| Compound | Space group | System | Method | Remark | Result | experiment |
|---|---|---|---|---|---|---|
| Be2Ga2Te5 | C2 | - | r²SCAN | - | net spin moment 0.00 μ_B/atom | - |
| TaVN | P3m1 | on the lattice of TaNbN | AM05 | - | DOS within ~0.2 eV of EF 0.502 states/eV per atom; mean carrier speed at the Fermi energy 4.315 10⁵ m/s | - |
| perovskite potassium tantalate | - | - | r²SCAN | - | CBM effective mass 0.46 m0 | electron mass = 0.8 m_e (perovskite, density-of-states, Seebeck coefficient) |
| RbMoO3F | P1 | - | r²SCAN | - | net spin moment 0.00 μ_B/atom | - |
| RbN2 | I4/mmm | on the lattice of RbO2 | MACE-MPA-0 (machine-learned potential) | - | elastic stiffness coefficient c44 3.89 GPa; νH 0.347 | - |
| Tl2CdSe2 | P-4m2 | - | r2SCAN+rVV10 | - | mass density 7.86 g/cc; atomization energy per atom 2.79 eV atom⁻¹ | - |
| PaAsO | P4/nmm | - | PBEsol with the coupling to phonons | - | Sommerfeld coefficient 2.07 mJ/(mol K²) | - |
| germanium disulfide | Ibam | - | HSE | - | calculated band gap 3.03 eV | GeS2 (amorphous): optical gap = 3.2 eV (298 K, approximate) |
| scheelite strontium tungstate | - | - | GGA-PBEsol | - | B0 72 GPa | bulk modulus = 63 GPa (scheelite, powder, ADXRD in diamond-anvil cell) |
| NbZrN2 | P-6m2 | - | WC | doubtful | mean carrier speed at the Fermi energy 4.295 10⁵ m/s | - |
| AuScO2 | R-3m | - | HSE | - | formation energy -2.32 eV atom⁻¹ | - |
| CuFe3O6 | R3 | - | r2SCAN+U | - | mass density 5.45 g/cc; E_hull (compound itself excluded from the hull) 21 meV/atom | - |